Computed values

C<sub>18</sub>Hf<sub>36</sub>ScSi<sub>17</sub> in P-6m2 by r2SCAN => E<sub>f</sub> -0.83 eV/atom
K<sub>2</sub>InTiCl<sub>6</sub> (potassium indium titanium chloride) in R-3 by vdW-DF => E<sub>f</sub> -2.06 eV/atom
Cu<sub>2</sub>GeLa<sub>2</sub>Mg<sub>2</sub>Si<sub>3</sub> in C2 by r2SCAN+SOC => E<sub>f</sub> -0.53 eV/atom
HHfIn<sub>4</sub>Lu<sub>15</sub>N<sub>20</sub> in R3m by r2SCAN => E<sub>f</sub> -1.56 eV/atom
SrAl<sub>2</sub>Si<sub>2</sub> (strontium aluminum silicide) in P-3m1 by r2SCAN => E<sub>f</sub> -0.36 eV/atom
BiMgMnO<sub>6</sub> (bismuth magnesium manganese oxide) in P-1 by r2SCAN => E<sub>f</sub> -1.54 eV/atom
Fe3Al in I4/mmm by r2SCAN => E<sub>f</sub> -0.16 eV/atom [experiment: Fe3Al (Fm-3m): formation enthalpy -78 kJ/mol (assessed experimental data)]
LiCa<sub>3</sub>Bi<sub>2</sub>H (lithium calcium bismuth hydride) in Pnma by r2SCAN+rVV10 => E<sub>f</sub> -0.97 eV/atom